Simulation summary

formula  space group  system  expt.  functional  atomic volume [Å3/atom]
CdCoO2  R-3m  -  -  DFT-PBEsol  10.9
Heusler HfNi2Al  #225  -  -  DFT (LDA)  13.1
rhombohedral Rb4CaCl6  #167  -  -  r2SCAN+rVV10  31.8
monoclinic Al(CO3)(OH)  #9  -  -  DFT-HSE06  10.6
orthorhombic HgBrCl  #62  -  -  r2SCAN+rVV10  28.9
tetragonal LaAgOSe  #129  -  -  r2SCAN+D4  19.8
BaZn(CO3)2  R-3c  -  -  DFT-r2SCAN  12.4
tetragonal NbWMo  #107  -  -  DFT-r2SCAN  16.4
tetragonal ordered Ti0.5Hf0.5C  #123  -  -  PET-OMAD-S (machine-learned potential)  11.2
hexagonal BaZnSn  #194  -  volume = 31.37 Å³/atom (diffraction)  DFT-PBE  32.2
chalcopyrite silver aluminum sulfide  #122  -  volume = 20.80 Å³/atom (diffraction)  PET-OMAD-S (machine-learned potential)  20.7
herzenbergite (tin monosulfide)  -  -  volume = 24.31 Å³/atom (diffraction)  r2SCAN+rVV10  24.5
3C-SiC  F-43m  -0.8% uniaxial strain along [110]  unstrained SiC (F-43m): volume = 10.35 Å³/atom (diffraction)  PBE+D3(BJ)  10.2
orthorhombic Pd5CuBi2  #51  -  -  DFT-r2SCAN  17.1
hexagonal TlHgF3  #186  -  -  DFT-HSE06  24.4
ZrIn  P4/nmm  -  -  MACE-MPA-0 (machine-learned potential)  23.2
orthorhombic hypochlorous acid  #19  -  -  r2SCAN+rVV10  18.4
Rb5Au3S4  C2  -  -  DFT-PBEsol  35.3
orthorhombic ThTcB4  #65  -  -  DFT-r2SCAN  11.1
monoclinic Mn2Fe3F15  #5  -  -  r2SCAN+U  12.7
tetragonal SrZnCl4  #88  -  -  DFT-PBE  26.3
orthorhombic zinc tin arsenide  #33  -  ZnSnAs2 (I-42d): volume = 25.04 Å³/atom (diffraction)  DFT-PBE  26.3
monoclinic LiCoF4  #14  -  volume = 10.65 Å³/atom (diffraction)  r2SCAN+U  10.7
triclinic NaSi2BO6  #1  -  -  DFT-r2SCAN  11.7
orthorhombic LiLuO2  #59  treated as non-magnetic  -  DFT-r2SCAN  11.7
rocksalt scandium nitride  -  -  volume = 11.39 Å³/atom (diffraction)  DFT (LDA)  10.8
gallium phosphide  -  (001) plane strained biaxially by -2.25%  unstrained GaP (F-43m): volume = 20.24 Å³/atom (diffraction)  DFT-r2SCAN  20.0
Hf3O4F4  Cmmm  -  -  PBE0  13.6
hexagonal ThGaAl  #187  -  -  r2SCAN+rVV10  22.5
tetragonal iron distannide  #140  -  volume = 18.97 Å³/atom (diffraction)  DFT-r2SCAN  19.2
hexagonal Ti2Nb2Cu3  #191  -  -  DFT-PBEsol  14.6
hexagonal Li5ON  #194  -  -  DFT-r2SCAN  8.3